## cubic Ca6TiS8 (Fm-3m)
HSE06 results
computed direct band gap: 2.569 eV

## Zn2SiO4 (I-42d), at 2.5 GPa
DD-r2SCANH results
computed direct band gap: 6.288 eV
experiment: Zn2SiO4 (willemite, R-3) at ambient pressure: band gap = 5.4 eV

## brookite TiO2 (Pbca), +4.5% shear strain between [010] and [001]
GFN1-xTB (tight binding) results
computed direct band gap: 2.126 eV
experiment: unstrained TiO2 (brookite, Pbca): band gap = 3.0 eV

## monoclinic RbInI4O12 (C2)
M06-HF results
computed direct band gap: 11.13 eV

## monoclinic Sr5N2SeS (Cm)
RS-DDH results
computed direct band gap: 1.890 eV

## rhombohedral Cs2Rb2KCuSb2 (R-3m), +2% biaxial strain in (10-10), no Poisson relaxation
HSE06 results
computed direct band gap: 1.260 eV
total energy per atom referenced to zero strain: 3.413 meV atom⁻¹
direction-averaged in-plane stress σ_ip (positive for tension): 0.647 GPa

## cubic TaRhPb (F-43m)
QSGW results
computed direct band gap: 2.001 eV

## orthorhombic Ca2PF (Pmmn), +3% isotropic strain within the (001) plane
GW (G₀W₀@HSE06) results
computed direct band gap: 2.813 eV

## monoclinic LaScIn2N4 (C2/m)
DD-r2SCANH results
computed direct band gap: 2.886 eV

## orthorhombic Ba3SnS4 (Pmm2), 6 GPa
r2SCAN+SOC results
computed direct band gap: 1.403 eV

## tetragonal ordered Sn0.5Si2.5N4 (I-4)
GW (G₀W₀@r2SCAN) results
computed direct band gap: 5.265 eV

## monoclinic HgSb2SeSCl2 (Cm)
PBEsol results
computed direct band gap: 0.760 eV

## monoclinic MgZn5CdO7 (Cm)
HSE06 results
computed direct band gap: 2.333 eV

## trigonal silver aluminum disulfide (AgAlS2) (P3m1), +1.5% shear, axes [1-100] and [0001]
TASK results
computed direct band gap: 3.183 eV
experiment: unstrained AgAlS2 (chalcopyrite, I-42d): band gap = 3.13 eV

## tetragonal mercury(I) iodide (HgI) (I4/mmm), 0.5 GPa
DD-RSH-CAM results
computed direct band gap: 2.690 eV

## orthorhombic CdPb2S3 (Immm)
DD-RSH-CAM results
computed direct band gap: 1.752 eV

## monoclinic Rb2Li2PtO4 (C2/m)
PBEsol results
computed direct band gap: 1.251 eV

## rhombohedral lead metastannate (PbSnO3) (R-3)
LDA results
computed direct band gap: 3.170 eV
experiment: PbSnO3 (Fd-3m): band gap = 2.8 eV (powder, UV-vis diffuse reflectance)

## ilmenite-type calcium tin oxide, +0.75% shear, axes [1-100] and [11-20]
M08-SO results
computed direct band gap: 7.669 eV
median of the energy distribution of optical transitions: 13.71 eV

## rhombohedral barium hexafluoroplumbate(IV) (BaPbF6) (R-3), (11-20) slab, 11.1-Å-thick slab
r²SCAN results
computed direct band gap: 3.890 eV

## tetragonal Ca4AsSe2Cl (I4/mmm), in the unit cell of Ca4AsS2Cl
r²SCAN results
computed direct band gap: 1.611 eV

## tetragonal LiAgCrO4 (I-4), under uniaxial strain of +1.2% in the [001] direction
evGW@r2SCAN results
computed direct band gap: 5.665 eV
median of the energy distribution of optical transitions: 9.633 eV

## MgCd3Se4 (R3m)
vdW-DF-C09 results
computed direct band gap: 0.933 eV

## orthorhombic ordered Rb0.6Na0.4I (Immm)
MGGAC results
computed direct band gap: 5.021 eV